Calculated properties

r2SCAN+U gives YCrO4 (space group I4122) a C_V at 50 K of 15.6 J/(mol K), a C_V at 100 K of 49.8 J/(mol K), a C_V at 200 K of 91.8 J/(mol K), a C_V at 298 K of 112.2 J/(mol K), a C_V at 600 K of 136.8 J/(mol K) and a C_V at 1000 K of 144.6 J/(mol K).
r2SCAN meta-GGA predicts that the Fe-Ni-Pt compound Fe2Ni3Pt2 (space group C2/m, No. 12) has an energy above the convex hull of 76 meV/atom, an energy of cohesion of 5.13 eV per atom, a density of states at the Fermi energy of 0.89 per eV per atom, a band-structure Sommerfeld coefficient γ_band of 14.63 mJ/(mol K²), a ρ of 12.87 g/cm³ and a heat of formation with spin-orbit effects included of -0.176 eV per atom.
r2SCAN+rVV10 predicts that La6SnSe3S2 (space group C2/m, No. 12) has an energy above the convex hull of 37 meV/atom, an energy of cohesion of 5.68 eV per atom, a density of states at the Fermi energy of 0.44 per eV per atom, a band-structure Sommerfeld coefficient γ_band of 12.5 mJ/(mol K²), a ρ of 6.09 g/cm³ and a heat of formation with spin-orbit effects included of -2.091 eV per atom.
r2SCAN meta-GGA predicts that strontium tin silicide (SrSnSi) (space group C2/m, No. 12) has an energy above the convex hull of 68 meV/atom, an energy of cohesion of 3.70 eV per atom, a density of states at the Fermi energy of 0.11 per eV per atom, a band-structure Sommerfeld coefficient γ_band of 0.78 mJ/(mol K²), a ρ of 4.57 g/cm³ and a heat of formation with spin-orbit effects included of -0.462 eV per atom.
r2SCAN+rVV10 predicts that ordered CdSn0.5Si0.5As2 (space group I-42m, No. 121) has a phonon contribution to the entropy (T = 50 K) of 23.6 J/(mol K), a phonon contribution to the entropy (T = 100 K) of 57.6 J/(mol K), a phonon contribution to the entropy (T = 200 K) of 110.4 J/(mol K), a phonon contribution to the entropy (T = 298 K) of 146.4 J/(mol K), a phonon contribution to the entropy (T = 600 K) of 213.6 J/(mol K) and a phonon contribution to the entropy (T = 1000 K) of 264.0 J/(mol K).
r2SCAN+rVV10 gives the Ca-Cu-Zn-Bi compound Ca3Cu2Zn2Bi4 (space group P-3m1, No. 164) an energy above the convex hull of 86 meV/atom, an energy of cohesion of 3.06 eV per atom, a density of states at the Fermi energy of 0.02 per eV per atom, a band-structure Sommerfeld coefficient γ_band of 0.6 mJ/(mol K²), a ρ of 7.19 g/cm³ and a heat of formation with spin-orbit effects included of -0.450 eV per atom.
PBEsol+DMFT gives Ba2RhNi (space group R3m) an electronic specific heat coefficient of 8.556 mJ/(mol K²).
PBEsol+DMFT gives cubic SrVO3 (+6.75% [110]/[001] shear strain) an electronic specific heat coefficient of 7.865 mJ/(mol K²). Experiment gives SrVO3 (Pm-3m) a Sommerfeld coefficient of 8.2 mJ/(mol K²) (from about 0.5 to 20 K, by heat-pulse calorimetry, on a polycrystal).
PBEsol+DMFT predicts that scandium bismuth ruthenium oxide (ScBiRu2O6) (space group C2/m, No. 12) has an electronic specific heat coefficient of 20.74 mJ/(mol K²).
r2SCAN meta-GGA gives HfPd12In3 (space group P4/mmm) an energy above the convex hull of 17 meV/atom, an energy of cohesion of 4.52 eV per atom, a density of states at the Fermi energy of 0.56 per eV per atom, a band-structure Sommerfeld coefficient γ_band of 21.3 mJ/(mol K²), a ρ of 11.71 g/cm³ and a heat of formation with spin-orbit effects included of -0.592 eV per atom.
PBEsol+DMFT predicts that yttrium cobalt boride (YCo3B2) (space group P6/mmm, No. 191) has an electronic specific heat coefficient of 9.102 mJ/(mol K²). When it is measured, the Sommerfeld coefficient is 13.92 mJ/(mol K²) (specific heat).
r2SCAN meta-GGA gives V2P5O16 (space group P2/c) an energy above the convex hull of 0.0 meV/atom, an energy of cohesion of 5.53 eV per atom, a density of states at the Fermi energy of 0.18 per eV per atom, a band-structure Sommerfeld coefficient γ_band of 9.7 mJ/(mol K²) and a ρ of 2.67 g/cm³.